Within PBEsol, In4P3As (P-43m, no. 215) is found to have an E_form of -0.20 eV per atom. Within HSEsol, 8H-SiC (P63mc) (started as P63mc (form 1)) is found to have a theoretical energy gap of 2.64 eV. When SiC (P63mc) is measured, the band gap is 2.8 eV (8-layer polytype, optical). Within r²SCAN, VFeAs2 (P21/m) is found to have a crystal density of 6.99 g cm⁻³, an E_compound − E_competing phases of 35 meV/atom, a crystal binding energy relative to isolated atoms of 4.12 eV per atom and a total DOS at the Fermi energy of 0.49 per eV per atom. Within HSE06+D3, HgTl2O (R-3m) is found to have a theoretical energy gap of 0.15 eV. Within r²SCAN, Na2WTcO6 (P2_1/c, no. 14) is found to have a site magnetic moment (max.) of 1.13 Bohr magnetons, a μ0M of 0.00 T, an absolute value of the spin polarization at EF of 0.0 % and an energy advantage of parallel spin alignment over the best alternative arrangement of -242 meV per magnetic atom. Hf3Sn3N8 (P-6, no. 174) was studied in r²SCAN, where its lowest optical-branch frequency at the BZ center (negative for an imaginary mode) equals 53.43 cm-1. hcp Hf (P63/mmc) (+1.5% shear strain between [0001] and [11-20]) was studied in PBEsol, where its theoretical energy gap equals 0.00 eV. As measured, unstrained Hf (P63/mmc) has a band gap of 0 eV (a metal, no gap). Within r²SCAN, SrPtSn2Sb (I4mm) is found to have a crystal density of 8.00 g cm⁻³, a crystal binding energy relative to isolated atoms of 3.98 eV per atom and a total DOS at the Fermi energy of 0.19 per eV per atom. RuMg (P-6m2, no. 187) was studied in LDA, where its V/N equals 14.5 Å3/atom. Within PBE, ZnTe (P-43n, no. 218) is found to have an E_form of -0.16 eV per atom. As measured, ZnTe (F-43m) has a formation enthalpy of -119.2 kJ/mol (experimental value from handbooks). Within LDA, LiZnN (F-43m) (at 15 GPa) is found to have a lowest optical-branch frequency at the BZ center (negative for an imaginary mode) of 417.0 cm-1. Cr2CoP (I-42m, no. 121) was studied in PBE, where its crystal density equals 7.21 g cm⁻³, its E_compound − E_competing phases equals 101 meV/atom, its crystal binding energy relative to isolated atoms equals 4.53 eV per atom and its total DOS at the Fermi energy equals 0.63 per eV per atom. Within r²SCAN, Al5C3N (P6_3/mmc, no. 194) is found to have a net spin moment of 0.00 μ_B/atom. NiAs-type IrSn (P63/mmc) (+1.6% biaxial strain in the (0001) plane, other dimensions held) was studied in PET-OMat-S (machine-learned potential), where its strain energy Es equals 9.227 meV/atom and its average of the two in-plane principal stresses (tension taken as positive) equals 4.443 GPa. Within PBE+D3(BJ), Mo2Se3Te (Cm) is found to have a unit-cell parameter a of 26.66 Å, a cell parameter along the b axis of 3.328 Å, a unit-cell parameter c of 5.754 Å, a crystal density of 7.411 g cm⁻³, an avg. NN distance rNN of 2.556 Å and a cell angle beta (conventional cell) of 102.3 deg. Within r²SCAN, SrAuSi (P-6m2, no. 187) is found to have a theoretical energy gap of 0.00 eV.